First-principles data

| Compound | Space group | System | experiment | Theory | Result |
|---|---|---|---|---|---|
| CsCl-type AuZn | - | ε$_{biax}$ = +1.6% in the (001) plane | unstrained AuZn (CsCl type, Pm-3m): band gap = 0 eV (a metal, no gap) | PBE+SOC | calculated band gap 0.00 eV |
| orthorhombic boron nitride | Fmm2, No. 42 | pressure: 4 GPa | - | GFN1-xTB (tight binding) | hole mass (harmonic mean over directions) 1.442 m_e |
| K2PtCl6-type thallium hexachlorozirconate | - | - | - | HSEsol | volume 27.4 Å³/atom |
| LiUTaO6 | P312 | - | - | r²SCAN | density 7.16 g/cm³; energy above competing phases 123 meV/atom; cohesive energy 6.51 eV/atom |
| tetragonal lead zirconate titanate 50/50 | P4/mmm, No. 123 | - | - | SevenNet-l3i5 (machine-learned potential) | elastic constant C44 69.07 GPa; highest zone-centre vibration of the computed cell 764.0 cm⁻¹ |
| MgCN2 | R-3m | - | - | MACE-MPA-0 (machine-learned potential) | volume 11.5 Å³/atom |
| trigonal F$_{9}$Ge$_{3}$Rb$_{2}$Tl | P3c1, No. 158 | - | - | r²SCAN | magnetic moment 0.00 μB/atom |
| wurtzite-derived cadmium germanium nitride | - | - | - | r²SCAN | density 6.72 g/cm³; energy above competing phases -10 meV/atom; cohesive energy 3.72 eV/atom |
| Cs2TeSeS | Cc | - | - | r2SCAN+rVV10 | density 4.52 g/cm³; energy above competing phases 3 meV/atom; cohesive energy 3.01 eV/atom |
| monoclinic Be$_{4}$BrF$_{6}$I | Cm, No. 8 | - | - | PBE | calculated least direct gap 4.67 eV |
| trigonal Mo$_{2}$N$_{2}$Ti | P$\bar{3}$m1, No. 164 | ISPIN = 1 | - | r²SCAN | calculated band gap 0.00 eV |
| CrVO4-type indium(III) phosphate | - | - | - | HSE06 | calculated least direct gap 4.75 eV |
| rhombohedral F$_{6}$MgPo | R$\bar{3}$, No. 148 | - | - | HSE06 | calculated band gap 6.73 eV |
| cubic IK$_{3}$O | Pm$\bar{3}$m, No. 221 | pressure: 4 GPa | - | PBEsol | electron effective mass 0.31 m_e |
| CuScS2 | P3m1 | - | band gap = 2.05 eV (powder, diffuse reflection spectroscopy) | DD-r2SCANH with spin-orbit coupling | calculated band gap 1.78 eV |
| anatase (titania) | - | - | band gap = 3.2 eV (anatase, bulk) | GW (G0W0 from PBEsol) | calculated band gap 3.68 eV |